KLi2TiCl6 in P-1 by r2SCAN+U+rVV10 shifted to the HSE06 gap → computed optical absorption onset relative to E_g 0.23 eV, E_onset (direct absorption, α = 10/μm) 5.13 eV, α_dir(589 nm) 0.00 per μm, ideal solar cell efficiency η (thickness L = 0.5 μm, direct absorption) 1.5 %
Y2In3Si2 in C2/m by r²SCAN → second-order elastic constant C11 142 GPa, second-order elastic constant C12 44.6 GPa, second-order elastic constant C13 35.5 GPa, second-order elastic constant C22 129 GPa, second-order elastic constant C23 56.2 GPa, second-order elastic constant C33 113 GPa
Ni2Co(PO4)2 in P21 by r2SCAN+U shifted to the HSE06 gap → refractive index n (λ → ∞) 1.76, high-frequency dielectric constant 3.09, refractive index at 589 nm 1.78, birefringence Δn at long wavelengths 0.061, Δn(589 nm) 0.065, Abbe value 50
rock-salt zirconium nitride in Fm-3m, biaxial ε_∥ = +3%, (111) plane by r2SCAN+D3(BJ) → computed bandgap 0.00 eV; vs measured: unstrained ZrN (Fm-3m): band gap 0 eV (a metal, no gap)
Ca3Au9In2 in Immm by r²SCAN → avg. Im ε_inter for λ from 800 to 2500 nm 48
Li4Ni3Mn3W2O16 in Cm by r2SCAN+U → compression modulus 132 GPa
GaAl4Sb5 in Imm2, Si on Ga's site, in the growth that favours it most by r2SCAN+rVV10 with HSE06 band edges → formation energy in the +1 charge state with the Fermi level at the valence band maximum 0.10 eV, formation energy in the 0 charge state with the Fermi level at the valence band maximum 1.61 eV, formation energy in the -1 charge state with the Fermi level at the valence band maximum 2.85 eV, formation energy in the -2 charge state with the Fermi level at the valence band maximum 4.98 eV
CuCd2GaTe4 in I-4 by r2SCAN+rVV10 → heat of formation -0.41 eV per atom
Na2LiB5P2O14 in P2_1/m by r2SCAN shifted to the HSE06 gap → b-axis refractive index at 589 nm 1.48, principal refractive index at 589 nm (axis inclined 23° to c) 1.51, RI at 589 nm (vibration direction 49° from a) 1.51
Cu2NiGeS4 in C2 by r²SCAN → mean Bader basin volume V_Bader of Cu 13.3 Å^3, mean Bader basin volume V_Bader of Ni 12.9 Å^3, mean Bader basin volume V_Bader of Ge 13.2 Å^3, mean Bader basin volume V_Bader of S 22.7 Å^3
Rb2PaI2Br4 in I4/mmm by r2SCAN+rVV10 → iodine 5p band centre (filled states only, valence band top at zero) -2.90 eV, Br 4p electron count per atom (filled states) 5.4, bromine 4p band centre (filled states only, valence band top at zero) -3.49 eV
Al3AsSe3 in Cm, at a temperature of 300 K by r2SCAN+rVV10 → κ_L 11 W m-1 K-1, lattice thermal conductivity without isotope scattering 12 W m-1 K-1, lattice thermal conductivity of a polycrystal with 100 nm grains 6.3 W m-1 K-1, phonon thermal diffusivity D_ph 7.3 mm²/s, constant-volume heat capacity 1.53 MJ/(m³ K), heat-capacity-weighted anharmonic linewidth (% of frequency) 0.69
Mn4O7F in P2_1 by r2SCAN+U → volume magnetization μ_0M 1.32 T, spin polarization at the Fermi level 100 %
ScTi3Co4 in P4/mmm by r²SCAN → modulus of elasticity in shear 84.5 GPa, modulus of elasticity in tension 212 GPa, Poisson coefficient 0.26, density 6.35 g/cm3, B 145 GPa, A^U 0.00
SrV(BO3)2 in P-1 by r2SCAN+U → average spin moment per V atom including induced moments 1 μ_B
BiAl2Se4 in P4/nnc by r2SCAN+rVV10 → computed bandgap 2.67 eV
copper niobate in C2 by r²SCAN → volume 11.1 Å³ per atom; vs measured: CuNb2O6 (Pbcn): volume 11.26 Å³/atom (diffraction)
glassy Si93O7 (2.329 g/cm3) by r2SCAN+rVV10 (remark: a learned potential made the glass) → pressure 0.8 GPa
K2SiO2(NH2)2 in P2_1/c by r²SCAN → compression modulus 31 GPa
SrSnV2O8 in C2/c, H interstitial defect by r2SCAN with HSE06 band edges → full width at half maximum of the emission band at room temperature for hole capture at charge 0 0.72 eV
Ti3W(001) surface in P2_1/m, terminated by Ti over Ti and TiW by r²SCAN → change in distance of the outermost Ti atoms from the slab midplane on relaxation -0.15 Å
Ca2PO3N in Pnma, conduction-band electrons by HSE06+SOC → Seebeck coefficient α for a doping density of 1e+18/cm³ at 900 K -573 μV/K, Seebeck coefficient α for a doping density of 1e+19/cm³ at 900 K -376 μV/K, Seebeck coefficient α for a doping density of 1e+20/cm³ at 900 K -192 μV/K, Seebeck coefficient α for a doping density of 1e+21/cm³ at 900 K -90 μV/K
Ca2NiSn2 in C2/m by r²SCAN → volume 24.6 Å³ per atom
elpasolite cesium sodium yttrium fluoride by r²SCAN → electron Fröhlich parameter α_e 4.32, binding energy of the electron polaron 165 meV, e⁻ polaron eff. mass 1.3 m_0, hole Fröhlich coupling constant 19.2, average energy of the polar longitudinal-optic modes 36 meV
monolayer MoSSe (Se side down) contacted by In(101) by r2SCAN+rVV10 → work of adhesion W_adh for rigid separation 0.434 J/m2, equilibrium interlayer distance d_eq 3.229 Å, work function Φ of the contact 3.883 eV, vacuum-level shift ΔE_vac upon sheet adsorption 1.035 eV
KLaTeSe in R3m by r2SCAN+rVV10 shifted to the HSE06 gap → refractive index n (λ → ∞) 2.36, high-frequency dielectric constant 5.56, refractive index at 589 nm 2.57, birefringence Δn at long wavelengths 0.142, Δn(589 nm) 0.222, E_onset (direct absorption, α = 1/μm) 2.92 eV
Rb3Nd2TbO6 in C2/m by r²SCAN → O 2p electron count per atom (filled states) 5.0, oxygen 2p band centre (filled states only, valence band top at zero) -0.92 eV
ThSn2 in Cmcm by r²SCAN → mean Bader basin volume V_Bader of Th 25.6 Å^3, mean Bader basin volume V_Bader of Sn 30.1 Å^3
barium orthoborate in R-3c by r²SCAN → V_zz(Ba) 15.7 ×10²¹ V/m², Ba-site field-gradient asymmetry parameter 0.10, Ba quadrupolar coupling magnitude 89.6 MHz, highest Ba NQR frequency 44.9 MHz, V_zz(B) 2.65 ×10²¹ V/m², B-site field-gradient asymmetry parameter 0.00
C8H6Cl3NO in Pc by r2SCAN+rVV10 shifted to the HSE06 gap → E_onset (direct absorption, α = 1/μm) 4.56 eV, computed optical absorption onset relative to E_g 0.27 eV, E_onset (direct absorption, α = 10/μm) 4.57 eV, α_dir(589 nm) 0.00 per μm, ideal solar cell efficiency η (thickness L = 0.5 μm, direct absorption) 0.0 %
NH4VO2(HPO4) in Pca2_1 by HSE → computed smallest direct gap 3.95 eV, computed fundamental gap including spin–orbit effects 3.95 eV
Tl3H2F in Immm, P = 1.5 GPa by optB88-vdW → frequency of the lowest Γ-point optical mode (negative values denote imaginary frequencies) -801.4 cm-1